First-principles data

Formula & Symmetry & Case & Functional & Remark & Result & lab value \\
\hline
InGa$_3$O$_6$ & Cm & chlorine incorporated on the oxygen sublattice (Cl$_\text{O}$), site at 0.31 0 0.41, multiplicity 2, Wyckoff letter a & hybrid DFT (HSE06) & The perfect crystal gains by a distortion that a defect or a carrier set off in another calculation, so it is probably unstable at 0 K, and these numbers are for the undistorted form & (+/0) charge transition level above the VBM 3.33 eV; (+/0) charge transition level below the CBM 0.02 eV & - \\
MnFe$_2$MgN & P4/mmm & under biaxial strain of +2% in the (001) plane & DFT-PBEsol & - & elastic strain energy 9.661 meV atom⁻¹; mean in-plane stress (negative in compression) 6.723 GPa & - \\
Mg$_2$GaSbN$_4$ & Pmn2$_1$ & - & DFT (r2SCAN) & - & largest longitudinal component of the piezoelectric stress tensor in any direction 1.22 C/m²; maximum longitudinal piezoelectric coefficient d$_{33}$* 7.0 pC/N; highest shear-mode piezoelectric charge coefficient 9.4 pC/N; magnitude of the piezoelectric charge constant under hydrostatic pressure 0.7 pC/N; largest longitudinal open-circuit electric field per unit uniaxial stress 70.4 mV m/N; maximum k_t² 6.4 % & - \\
TlSmS$_2$ & R$\bar{3}$m & - & r2SCAN and r2SCAN+rVV10 & - & electronic part of the relative permittivity (ε$_{el}$) 6.69; ε$_{ion}$ 15.2; refractive index 2.59; birefringence 0.073; optical reflectivity at photon energies below E$_g$ 0.196; electronic polarizability volume 16.8 Å³ per formula unit & - \\
CdAlPS & R3m & - & r2SCAN+rVV10 & doubtful: it includes the strain energy of another functional's geometry & ΔE$_f$ -0.78 eV atom⁻¹ & - \\
Eu2Cu5Al5 & Pmmm & - & DFT (r2SCAN) & - & Eu 5d projected DOS at the Fermi level (states/eV per Eu atom) 0.53; Eu 4f projected DOS at the Fermi level (states/eV per Eu atom) 1.38; Cu 3d projected DOS at the Fermi level (states/eV per Cu atom) 0.099; Al 3p projected DOS at the Fermi level (states/eV per Al atom) 0.39 & - \\
C12H12I2N2Zn & C2/c & - & r2SCAN+rVV10 & - & magnitude of C$_Q$(Zn) 9.13 MHz; highest Zn NQR frequency 2.60 MHz; zz component of the I electric-field-gradient tensor in its principal axis system 38.7 ×10²¹ V/m²; asymmetry parameter of the electric field gradient at I 0.13; magnitude of C$_Q$(I) 644 MHz; highest I NQR frequency 193 MHz & - \\
Hg$_3$ZrSe$_2$Br$_6$ & P2$_1$/c & - & DFT-PBEsol & - & atomic volume 29.7 Å3/atom & volume 29.88 Å³/atom (diffraction) \\
MgZn$_3$S$_4$ & Pm & temp. 600 K & DFT (r2SCAN) & - & 50% thermal conductivity accumulation frequency 45 1/cm; 90% thermal conductivity accumulation frequency 98 1/cm & - \\
ZnBeGe$_2$N$_4$ & I$\bar{4}$ & manganese incorporated on the zinc sublattice (Mn$_\text{Zn}$), chemical potential limit: equilibrium with host decomposition phases & r2SCAN with HSE06 band edges & - & E$_f$(q = -1, E$_F$ = E$_{VBM}$) 4.87 eV & - \\
C$_{15}$H$_6$BrF$_4$N & P$\bar{1}$ & - & r2SCAN+rVV10 shifted to the HSE06 gap & - & n (λ = 589 nm, E at 40° to b) 1.53; refractive index n at 35° from [100] (λ = 589 nm) 1.91; index of refraction at 589 nm for light polarized 44° from the c-axis 2.90 & - \\
NbWV$_2$S$_8$ & Pmm2 & neutral native niobium interstitial (Nb$_\text{i}$), 24-atom supercell, elemental reference states & vdW-DF-cx & doubtful: it includes the strain energy of another functional's geometry & defect formation enthalpy ΔH$_f$ -2.17 eV & - \\
non-crystalline SiO$_2$-Al$_2$O$_3$-B$_2$O$_3$ (molar ratio 73.4:20.9:5.7) & - & - & r2SCAN+rVV10 & a learned potential made the glass & k$_{min}$(300 K) in the Cahill-Pohl model 1.1 W m-1 K-1; high-temperature limit of the Cahill-Pohl minimum thermal conductivity 1.3 W m-1 K-1; speed of sound (longitudinal) 6.19 km/s; transverse speed of sound 3.65 km/s & - \\
BaHf(BO$_3$)$_2$ & R$\bar{3}$c & - & r2SCAN, harmonic & - & min ω$_{opt}$(Γ) (r2SCAN, < 0 if imaginary) 49 1/cm; ω$_{max}$(Γ) (r2SCAN, no LO-TO splitting) 1263 1/cm; ω$_{min}$ at cell-doubling q-points (r2SCAN, negative if imaginary) 27 1/cm; r²SCAN minimum phonon frequency (negative if imaginary, otherwise set to 0) 0 1/cm; phonon cutoff frequency from r2SCAN 1407 1/cm; phonon DOS centroid (r2SCAN) 497 1/cm & - \\
Fr2NaMoF6 & Fm-3m & - & r2SCAN+U & - & ΔE$_f$ -2.98 eV atom⁻¹ & - \\
Hf$_2$TiS$_3$Se$_3$ & R3 & - & MS-B86bl & - & conduction-band effective mass 0.61 mₑ & - \\
thortveitite-type zinc diphosphate & - & lithium incorporated on the zinc sublattice (Li$_\text{Zn}$) & r2SCAN with HSE06 band edges & further charges may be stable & zero-phonon line for electron capture in charge state 0 4.69 eV; relaxation energy E$_{rel}$ (electron capture, initial charge 0) 1.68 eV; mean phonon energy of the q → q − 1 electron-capture transition with q = 0 81 meV; classical barrier for nonradiative electron capture in the 0 charge state 1.35 eV; peak photon energy emitted if electron capture by the 0 charge state is radiative 3.01 eV; free-to-bound emission linewidth at 300 K (electron capture in charge state 0) 0.91 eV & - \\
Sr$_2$InTaO$_6$ & C2/m & magnesium incorporated on the indium sublattice (Mg$_\text{In}$) & r2SCAN with HSE06 band edges & further charges may be stable & free-to-bound emission linewidth at 300 K (electron capture in charge state 0) 0.68 eV & - \\
scheelite-type potassium perruthenate & - & - & DFT (r2SCAN) & - & elastic constant C$_{16}$ -5.3 GPa & - \\
Al$_2$Si$_2$O$_7$ & C2/c & gap: G0W0, wavelength: 308, thickness: 500 & r2SCAN with independent particles and G0W0's gap, where absorption reaches 1 per μm & 0.41 eV above the gap & photon energy at which the absorption coefficient reaches 1 μm⁻¹ 9.26 eV & - \\
BaIn$_2$Sn$_2$ & I4/mmm & - & DFT (r2SCAN) & - & n(Ba 5p) per atom summed over filled states 6.0; occupied Ba 5p band centre relative to E$_F$ -14.68 eV; n(In 5s) per atom summed over filled states 1.3; occupied In 5s band centre relative to E$_F$ -5.34 eV; n(In 5p) per atom summed over filled states 1.9; occupied In 5p band centre relative to E$_F$ -3.71 eV & - \\
Rh$_6$Al$_5$Si & Immm & - & DFT (r2SCAN) & - & optical absorption per unit volume of a small spherical particle in water between 400 and 700 nm 18 μm²/μm³; optical absorption per unit volume of a small spherical particle in water between 700 and 1350 nm 7.1 μm²/μm³ & - \\
AgCuGa$_2$Se$_4$ & Amm2 & - & PET-MAD-S 1.6 (machine-learned potential) & - & θ$_D$ from elastic constants 230.2 K & - \\
Mg$_5$Te$_4$Se & P3m1 & - & r2SCAN+rVV10 & - & B/G 3.03; longitudinal wave velocity 3.95 km/s; transverse speed of sound 1.89 km/s; Debye velocity 2.13 km/s; Debye temperature θ$_D$ 200 K; κ$_{min}$ 0.43 W m-1 K-1 & - \\